Calculated properties

hybrid DFT (HSE06) predicts that tetragonal silver indium sulfide has a theoretical widest gap in the density of states around E$_{F}$ of 1.423 eV and a theoretical E$_{LUMO}$ − E$_{HOMO}$ of 1.423 eV. Experiment gives it a band gap of 1.87 eV (300 K).

r2SCAN+D4 gives Al$_{i}^{×}$ in In$_{2}$GaAl$_{2}$As$_{5}$ in I-4m2, tetragonal (calculated in a cell of 50 atoms) a theoretical widest gap in the density of states around E$_{F}$ of 1.116 eV and a theoretical E$_{LUMO}$ − E$_{HOMO}$ of 0.000 eV.